* Bi₂SrS₆ (P3̄1m): PBEsol formation enthalpy -0.29 eV per atom
* NiCoFeV (Pmmm): r2SCAN formation enthalpy -0.13 eV per atom
* In5GaAs2Sb4 (Pm): OFR2 (remark: doubtful: it includes the strain energy of another functional's geometry) formation enthalpy -0.05 eV per atom
* Be₄Au₃ (I4/mmm): r2SCAN formation enthalpy -0.09 eV per atom
* Cs2Ba3(P2O7)2 (P212121): RPBE formation enthalpy -2.48 eV per atom
* C₁₆H₂₄Br₄N₂Zn (P1): r2SCAN+rVV10 formation enthalpy -0.24 eV per atom
* CsRbNpS3 (C2/c): r2SCAN+rVV10 formation enthalpy -1.62 eV per atom
* BaY3Pd (Pm-3m): LDA formation enthalpy -0.19 eV per atom
* mercuric bromide (P3m1): vdW-DF3-opt1 formation enthalpy -0.69 eV per atom; vs experiment: HgBr2 (Cmc21): formation enthalpy -171 kJ/mol (298 K)
* Cs2RbKV2O7 (C2/m): r2SCAN formation enthalpy -2.47 eV per atom
* TiHfCSe (P6₃mc): r2SCAN formation enthalpy -1.25 eV per atom
* L-antimony(III) oxyfluoride (Pnma): r2SCAN+rVV10 formation enthalpy -1.94 eV per atom
* Ag₄FeSc₅ (P4/mmm): rev-vdW-DF2 (remark: doubtful: it includes the strain energy of another functional's geometry) formation enthalpy -0.28 eV per atom
* CuAg₄Cl₈ (C2/m): r2SCAN+rVV10 formation enthalpy -0.63 eV per atom
* Al₆Sc₂Y (P6/mmm): MACE-MPA-0 (machine-learned potential) formation enthalpy -0.46 eV per atom
* Ru₂TaTi (P4/mmm): r2SCAN formation enthalpy -0.61 eV per atom
* Y₃Mg₂CaTe₃Se₃ (Cm): r2SCAN formation enthalpy -1.58 eV per atom
* Bi₂Ba₃TeO₉ (P3̄c1): PBEsol formation enthalpy -2.00 eV per atom
* Ir₃PuB₂ (P6/mmm): r2SCAN formation enthalpy -0.67 eV per atom
* InCdNaCl₆ (P3̄1c): r2SCAN+rVV10 formation enthalpy -1.61 eV per atom
* TaAlPb₂O₆ (Fm3̄m): LDA (remark: doubtful: it includes the strain energy of another functional's geometry) formation enthalpy -2.62 eV per atom
* H2Zn2O3 (P-3m1): r2SCAN+rVV10 formation enthalpy -1.37 eV per atom
* TaSc₈SbS₄ (Amm2): HSE06 formation enthalpy -1.27 eV per atom
* NaLiPbGeBr3Cl3 (R3), 2 + 2 superlattice: PBEsol+D3 (remark: doubtful: it includes the strain energy of another functional's geometry) formation enthalpy -1.39 eV per atom
* Y₂PmTl₃S₆ (C2/m): r2SCAN+rVV10 formation enthalpy -1.72 eV per atom
* Al₃NiTi₁₂ (P4/mmm): r2SCAN formation enthalpy -0.21 eV per atom
* HgBaK₂As₂ (Pmc2₁): r2SCAN+rVV10 formation enthalpy -0.76 eV per atom
* Al₂Ca₆O (Fm3̄m): HSE06 formation enthalpy -0.72 eV per atom
* cubic Laves phase Pt₂La: rVV10 formation enthalpy -1.08 eV per atom
* AlGa₂Ni₈ (Immm): r2SCAN formation enthalpy -0.24 eV per atom
* ordered Sn₀.₅Ge₀.₅O₂ (Pmmm): TPSS (remark: doubtful: it includes the strain energy of another functional's geometry) formation enthalpy -1.66 eV per atom
* monoclinic Cu2GeS3 (Cc): PBE0 formation enthalpy -0.44 eV per atom; vs experiment: formation enthalpy -214 kJ/mol, or -0.369 eV per atom (by electromotive force measurements)